DFT results

[r²SCAN] Sc4Al4O11 (space group P1, #1): lattice thermal conductivity in its best direction at 300 K by the Boltzmann equation in r2SCAN = 10.10 W/(m K)
[r²SCAN with HSE06 band edges] HgGa4P4Se (space group R3m), N on Se's site, in the growth that favours it most: formation energy with Fermi level in mid gap = 2.49 eV
[r²SCAN+rVV10] BaCuSF (space group P4/nmm, #129): energy of formation = -2.31 eV per atom
[r²SCAN+rVV10] a-SiC6.692 (density 2.571 g/cm³) (remark: a learned potential made the glass): Cahill-Pohl minimum thermal conductivity at 300 K = 1.8 W/(m K), Cahill-Pohl minimum thermal conductivity at high temperature = 3.4 W/(m K), longitudinal speed of sound = 12.1 km/s, transverse speed of sound = 7.16 km/s
[r²SCAN] L21 Fe2NbGa: largest spin moment within a sphere = 2.21 μB
[r²SCAN+rVV10] C9H16ClNO5 (space group P-1, #2): energy of formation = -0.53 eV per atom
[r²SCAN with HSE06 band edges] cubic ScF3, F self-interstitial (F_i): transition level above valence band (+1/0) = 1.09 eV, transition level below conduction band (+1/0) = 7.71 eV, transition level above valence band (0/-1) = 2.44 eV, transition level below conduction band (0/-1) = 6.36 eV
[HSE] PrTbH2Br4 (space group P-6m2, #187) (remark: 4f levels left out): computed band gap = 4.42 eV
[r²SCAN] InSnF4 (space group P-1, #2): mean Bader charge (In) = 0.91 e, mean Bader charge (Sn) = 2.26 e, mean Bader charge (F) = -0.79 e
[SevenNet-l3i5 (machine-learned potential)] La4InSbSe2 (space group P2/m, #10): energy of formation = -1.41 eV per atom
[r²SCAN] CaIn2HfO6 (space group R3): field gradient Vzz (Ca) = 2.33 ×10²¹ V/m², field gradient's asymmetry (Ca) = 0.00, quadrupole coupling size (Ca) = 2.30 MHz, highest NQR line (Ca) = 0.493 MHz, field gradient Vzz (Hf) = 10.8 ×10²¹ V/m², field gradient's asymmetry (Hf) = 0.00
[r²SCAN] GeRuSe (space group Pmn2_1, #31): elastic constant (C11) = 235 GPa, elastic constant (C12) = 88.4 GPa, elastic constant (C13) = 38.2 GPa, elastic constant (C22) = 271 GPa, elastic constant (C23) = 93.0 GPa, elastic constant (C33) = 315 GPa
[r²SCAN+rVV10] TaMo4Se10 (space group P1, #1): states at Fermi level with spin-orbit coupling = 0.28 per eV per atom
[r²SCAN] Zr5Pt3(10-11) slab (space group P6_3/mcm, #193), half a plane of ZrPt termination above Zr: surface energy = 1.83 J/m²
[PET-OMat-S (machine-learned potential)] Sc2Zn (space group I4/mmm, #139): energy of formation = -0.23 eV per atom
[r²SCAN] Zn3BeO4 (space group Pmn21) (remark: signs depend on the cell's orientation): piezoelectric strain coefficient (d15) = 8.2 pC/N, piezoelectric strain coefficient (d24) = 8.8 pC/N, piezoelectric strain coefficient (d31) = 3.6 pC/N, piezoelectric strain coefficient (d32) = 3.7 pC/N, piezoelectric strain coefficient (d33) = -6.8 pC/N
[r²SCAN+U] P2-NaCoO2 (space group P63/mmc): density = 5.06 g/cm³, energy above competing phases = 13 meV/atom
[r²SCAN+rVV10] La3GeSb (space group Cmcm, #63): net spin moment (with spin-orbit coupling) = 1.00 μB per formula unit
[r²SCAN] Ca3Zr2SnN6 (space group C2/m, #12), for T = 600 K: median free path (heat carriers) = 19 nm, median speed (heat carriers) = 4.1 km/s, median lifetime (heat carriers) = 4.1 ps
[PET-MAD-S 1.6 (machine-learned potential)] LaScPtSi2 (space group I-4m2, #119): lowest optical phonon at the zone centre (negative if imaginary) = 83.05 cm⁻¹
[r²SCAN] ordered Ba0.5Ca0.5Mg2Sb2 (space group Cmmm, #65), 1/1 SL (remark: doubtful): hole mass (harmonic mean over directions) = 0.352 m_e
[r²SCAN] Sr2Pd2In (space group Fdd2, #43): interband ε2 (0.5 eV) = 70, interband ε2 (0.75 eV) = 61, interband ε2 (1 eV) = 40, interband ε2 (1.25 eV) = 28, interband ε2 (1.5 eV) = 20, interband ε2 (2 eV) = 11
[r²SCAN] YMgIn (space group P-62m, #189): bulk modulus = 58 GPa
[r²SCAN] ordered Ti5Ge1.5Si1.5 (space group P-62m, #189): resistivity times mean free path along worst axis = 28.0 ×10⁻¹⁶ Ω m²
[r²SCAN] Cs3GaSn4 (space group Pmmn, #59): volume = 42.7 Å³ per atom
[r²SCAN] TaPt3Ni(0 0 1) slab (space group C2/c, #15), slab thickness = 8.9 Å: work function = 5.16 eV
[r²SCAN+U] FePtSnO6 (space group P4_2nm, #102): states at Fermi level with spin-orbit coupling = 0.24 per eV per atom
[r²SCAN] GaAsO4 (space group Cmmm): volume = 9.5 Å³ per atom [experiment: GaAsO4 (P3121): volume = 13.63 Å³/atom (293 K, diffraction)]
[r²SCAN+rVV10] C10H18CuN6S2 (space group P-1, #2): effective density of valence states at 300 K = 9.3e+20 per cm³, distance to the next valence band of its spin = 0.00 eV, distance to the valence top of the other spin = 0.11 eV
[DFT-LDA] CsMg4PAs2 (space group P4/mmm, #123), (100) plane strained biaxially by +2%, remaining dimensions unchanged: lowest optical phonon at the zone centre (negative if imaginary) = 35.18 cm⁻¹
[r²SCAN] La3Ag (space group P4/mmm, #123): electrons per atom (filled shells, La 5d) = 2.3, band centre from the Fermi level (filled shells, La 5d) = -0.96 eV, electrons per atom (filled shells, La 4f) = 0.1, band centre from the Fermi level (filled shells, La 4f) = -0.67 eV, electrons per atom (filled shells, Ag 4d) = 9.7, band centre from the Fermi level (filled shells, Ag 4d) = -5.01 eV
[r²SCAN] Zr2TiO6(2 1 1) slab (space group P2_1/c, #14): surface energy = 1.15 J/m²